Q: What does r²SCAN+rVV10 give for ReTc5Sn2As12 in P-42m?
A: The average volume per atom is 17.2 Å3/atom.

Q: What does DFT (PBEsol) give for cubic rubidium selenide ((001) in-plane biaxial strain of +2.4%)?
A: The isotropic shear modulus μ (Hill approximation) is 6.88 GPa, the VRH Young's modulus is 17.63 GPa, the strain energy per atom is 4.274 meV atom⁻¹, the average in-plane stress (tensile positive) is 0.680 GPa and the Poisson's ratio (Hill) is 0.280.

Task: estimate the DFT (r2SCAN) result for BaCu<sub>3</sub>Te<sub>3</sub> in #176.
Answer: magnetic moment per atom 0.00 μB per atom

Q: What does r²SCAN+rVV10 give for KCuAl<sub>2</sub>Se<sub>4</sub> in #40?
A: The electron effective mass is 0.26 m0.

Q: What does PBEsol+DMFT at 600 K with a fixed double counting, paramagnetic give for Co<sub>2</sub>BiTe in #187 (double counting: fixed, kelvin: 600)?
A: The paramagnetic DMFT band gap is 0.0 eV, the effective mass enhancement from dynamical mean-field theory is 2.1, the Sommerfeld parameter γ per f.u. in dynamical mean-field theory (DMFT) is 32.4 mJ/(mol K²), the largest long-lived local moment along one axis in paramagnetic DMFT is 0.7 μB and the maximum DMFT instantaneous local moment √⟨m_z²⟩ is 1.53 μB.

Q: What does r²SCAN+U give for FeMo2O7 in P-1?
A: The largest atom-resolved magnetic moment is 3.47 μB, the saturation magnetization is 0.00 T and the E(lowest non-FM order) − E(FM) is -0.8 meV per magnetic atom.

Task: estimate the DFT (r2SCAN) result for UZrSi(111) surface in #129.
Answer: workfunction 3.79 eV

Q: What does r²SCAN+U give for silver nickelate (AgNiO<sub>2</sub>) in #14 (remark: the magnetic order is undecided)?
A: The largest atom-resolved magnetic moment is 1.13 μB, the saturation magnetization is 0.25 T, the Fermi-level spin polarization magnitude is 100 % and the E(lowest non-FM order) − E(FM) is 3 meV per magnetic atom.
When AgNiO2 (2H hexagonal, charge-ordered sqrt3 x sqrt3 cell, P6322) is measured, the ordered moment is 1.522 μB (for Ni, 4 K, neutron powder diffraction).

Task: estimate the PBEsol with the coupling to phonons result for Li<sub>5</sub>InB<sub>4</sub> in #10.
Answer: electronic heat capacity coefficient γ<sub>el</sub> 7.49 mJ/(mol K²)

Task: estimate the r²SCAN+rVV10 result for Li<sub>2</sub>MgSnTe<sub>4</sub> in #31.
Answer: E<sub>f</sub> -0.76 eV per atom

Task: estimate the HSE06, with the vacuum from r²SCAN+rVV10 result for the (20-1) surface of ThTa2O4N2 in C2/m.
Answer: surface IP_HSE06 7.00 eV and electron affinity χ of the lowest-energy surface calculated with HSE06 3.39 eV

Q: What does r²SCAN+rVV10 with independent particles and r²SCAN+rVV10's gap, where absorption reaches 1 per μm give for InSCl in #160 (remark: by direct transitions alone, 0.15 eV above the indirect gap)?
A: The photon energy at which the absorption coefficient reaches 1 μm⁻¹ is 2.89 eV.

Q: What does MACE-MPA-0 (machine-learned potential) give for rutile SnO2 in P42/mnm (-1% biaxial strain in the (001) plane)?
A: The strain energy per atom is 2.090 meV atom⁻¹ and the average in-plane stress (tensile positive) is -2.704 GPa.

Task: estimate the DFT (r2SCAN) result for Pa<sub>2</sub>Ru<sub>2</sub>In in #127.
Answer: theoretical density 12.56 g/cc, formation energy with respect to competing phases 26 meV atom⁻¹, atomization energy per atom 6.09 eV per atom and total DOS at the Fermi energy 0.85 per eV per atom

Q: What does rev-vdW-DF2 give for PbFCl-type strontium fluoroiodide?
A: The theoretical density is 4.87 g/cc and the formation energy with respect to competing phases is -52 meV atom⁻¹.

Q: What does DFT (PBE) give for ZrSc<sub>3</sub>N<sub>4</sub> in #221 (remark: doubtful)?
A: The electronic DOS in a window of about ±0.4 eV centered on the Fermi energy is 0.148 states/eV per atom.